Calculated properties

Fe(BF₄)F (space group C2/c)
functional: r2SCAN+U
formation energy: -2.85 eV/atom

UIrS₄ (space group P2/m)
functional: r2SCAN+rVV10
formation energy: -1.09 eV/atom

Al₆C₃N₂ (space group R3̄m)
functional: GGA-PBEsol
remark: doubtful: it includes the strain energy of another functional's geometry
formation energy: -0.54 eV/atom

NbCrSi₄ (space group C2/m)
functional: r²SCAN
formation energy: -0.29 eV/atom

Hf₂TiNb₃O₉N₃ (space group P2₁)
functional: HSE
formation energy: -2.60 eV/atom

CdSn₅Te₂S₄ (space group C2/m)
functional: r²SCAN
formation energy: -0.35 eV/atom

CaPt(PO4)2 (space group P-3)
functional: r²SCAN
formation energy: -2.13 eV/atom

Sr₂Pd₂SbAs (space group C2/m)
functional: r2SCAN+rVV10
formation energy: -1.03 eV/atom

ScMgIn (space group P6₃/mmc)
functional: r²SCAN
formation energy: -0.39 eV/atom

TaSn₃SSe₇ (space group Pm), free-standing 2D crystal, thickness 1 layer
functional: optB88-vdW
formation energy: -0.37 eV/atom

Li₂AgCuF₆ (space group P2₁/c)
functional: r2SCAN+U
formation energy: -2.21 eV/atom

Cs₃Pa₄O₁₂ (space group Im3̄m)
functional: r²SCAN
formation energy: -3.23 eV/atom

Rh₅Cd (space group P4/mmm)
functional: HSE
formation energy: 0.00 eV/atom

Ti₄ZnC₂As (space group P6̄m2)
functional: r²SCAN
formation energy: -0.80 eV/atom

FePd₂Ga (space group P4/mmm)
functional: r²SCAN
formation energy: -0.32 eV/atom

Mg₅Au₆In (space group Immm)
functional: r²SCAN
formation energy: -0.55 eV/atom

LiV₃O₈ (space group P2₁/m)
functional: r2SCAN+rVV10
formation energy: -2.55 eV/atom

K3MgZnBiO6 (space group C2)
functional: r2SCAN+rVV10
remark: doubtful: it includes the strain energy of another functional's geometry
formation energy: -1.76 eV/atom

YNiGa₃ (space group I4̄m2)
functional: r²SCAN
formation energy: -0.57 eV/atom

V₄O₅F₇ (space group P1)
functional: r2SCAN+U
formation energy: -2.75 eV/atom

Mg2B (space group P-3m1)
functional: r²SCAN
formation energy: -0.07 eV/atom

Ba₇BiS₅ (space group Cmcm)
functional: r2SCAN+rVV10
formation energy: -2.09 eV/atom

C₁₇H₁₆O₃ (space group P1̄)
functional: r2SCAN+rVV10
formation energy: -0.14 eV/atom

La₃AuO₆ (space group P2/m)
functional: r²SCAN
formation energy: -2.92 eV/atom

AuCuSb2Se4 (space group I-4)
functional: r²SCAN
formation energy: 0.02 eV/atom

Li₂HgSiO₄ (space group I4̄2m)
functional: HSE
formation energy: -2.03 eV/atom

CuTaS₂ (space group P6₃mc)
functional: r²SCAN
formation energy: -0.91 eV/atom

LaThSe₂ (space group R3̄m)
functional: r2SCAN+rVV10
formation energy: -2.00 eV/atom

BaSb2O(BO3)2 (space group Cmcm)
functional: r²SCAN
formation energy: -2.24 eV/atom

MgSeO₄ (space group I4̄)
functional: HSE
formation energy: -1.47 eV/atom
experiment: MgSeO4 (phase not stated): formation enthalpy = -968.51 kJ/mol, or -1.673 eV/atom (298 K)

MoCo₄Pt (space group F4̄3m)
functional: GGA-PBEsol
formation energy: -0.06 eV/atom

L10 FePt (space group P4/mmm), on the r2SCAN structure
functional: RPA
formation energy: -0.36 eV/atom
experiment: formation enthalpy = -45.9 kJ/mol